Computed values

According to DFT-HSE06, ScBeB14 (Imma) has a largest sphere-integrated Sc moment magnitude of 0.29 μ_B.
At the DFT-r2SCAN level, Cd4SnSTe2Se2 (C2/m) shows a cell volume per atom of 25.5 Å^3/atom.
At the DFT-r2SCAN level, Sr2Rh3AgSb4 (P-4m2) shows an interband part of Im ε(ω) at a photon energy of 3 eV of 5.5 and an interband part of Im ε(ω) at a photon energy of 5 eV of 7.0.
According to r2SCAN+rVV10, KPtPaTe3 (Cmcm) has an effective electron mass in the a direction of 6.4 mₑ.
At the DFT-r2SCAN level, Y3Cu (Immm) shows a cell volume per atom of 27.0 Å^3/atom.
Experiment gives Be(BH4)2 (tetragonal, I41cd) a density of 0.604 g/cm³ (298 K). At the r2SCAN+rVV10 level, Be(BH4)2 (C2/c) shows a distance to the convex hull of 21 meV/atom, an E_coh of 3.31 eV per atom and a theoretical density of 0.74 g/cm³.
Experimentally, U2SbN2 (I4/mmm) has a volume of 18.67 Å³/atom (diffraction). According to DFT-r2SCAN, U2SbN2 (I4/mmm) has a cell volume per atom of 18.8 Å^3/atom.
According to DFT-HSE06, Ba2UCoO6 (Fm-3m) (remark: doubtful) has a DOS within ~0.4 eV of EF of 0.351 states/eV per atom and a DOS spin polarization near EF of -100 %.
According to r2SCAN, harmonic, Ti6C5 (C2/m) (element: C) has a r2SCAN frequency of the lowest optical mode at Γ (negative values denote imaginary frequencies) of 260 cm-1, a highest q = 0 phonon frequency from the analytic part of the r2SCAN dynamical matrix of 725 cm-1, a DFT (r2SCAN) frequency of the lowest-lying period-doubling lattice mode (imaginary taken as negative) of 160 cm-1, a softest unstable phonon frequency calculated with the r2SCAN functional (negative, or 0 if there is none) of 0 cm-1, a maximum phonon energy ħω_max (r²SCAN) of 725 cm-1 and a ⟨ωph⟩ (r2SCAN) of 431 cm-1.
At the r2SCAN+U level, ScVO3 (R-3) shows an effective density of states in the valence band at 300 K of 1.4e+21 per cm³, a spacing between the uppermost valence band and the next one of like spin of 0.00 eV and an absolute energy difference between the majority- and minority-spin VBMs of 2.41 eV.
At the r2SCAN + SOC level, YIr4B4 (P42/n) (remark: The undoped crystal's own electrons and holes change the coefficient by 10 μV/K or more up to 10²¹ per cm³ at 300 K, up to 10²¹ at 600 K and up to 10²¹ at 900 K, and the second set's often at heavier doping and lower temperature too. Those values hang on the overlap, and on giving electrons and holes the same relaxation time. r2SCAN can close a real gap. HSE06 gives these bands no gap) shows a Seebeck coefficient at zero doping and 300 K with 1/τ(E) ∝ DOS(E) of 1 uV/K, a Seebeck coefficient at zero doping and 600 K with 1/τ(E) ∝ DOS(E) of 1 uV/K and a Seebeck coefficient at zero doping and 900 K with 1/τ(E) ∝ DOS(E) of -2 uV/K.
According to DFT-r2SCAN, Zn4In2Ga5 (P-1) has a plasma frequency of 6.83 eV, a root-mean-square Fermi velocity of 10.2 ×10⁵ m/s, a ρ·λ of 11.5 ×10⁻¹⁶ Ω m², a minimum plasma frequency of 5.79 eV, a max. plasma freq. of 7.99 eV and a resistivity × MFP along the best axis of 8.92 ×10⁻¹⁶ Ω m².
At the HLE17 level, Ba2AgSbO6 (I4/m) (uniaxial [001] strain of +2.4%) (remark: doubtful) shows a hole conductivity effective mass (directional harmonic mean) of 4.163 mₑ.
According to DFT-HSE06, Rh3InPbS2 (R-3m) has a theoretical energy band gap of 0.00 eV.
At the DFT-r2SCAN level, RhAu2Zn8 (C2/m) shows a reflectance dip wavelength of 430 nm and a reflectance at the dip minimum of 55 %.
At the r2SCAN shifted to the HSE06 gap level, Rb2LaNb2O7Cl (P4/mmm) shows an E_onset (direct absorption, α = 1/μm) of 4.16 eV, a theoretical E_onset − Eg of 1.26 eV, an E_onset (direct absorption, α = 10/μm) of 5.10 eV, an absorption coefficient at 589 nm from direct transitions of 0.00 per μm and an ideal PCE at 0.5 μm absorber thickness (direct transitions only) of 0.2 %.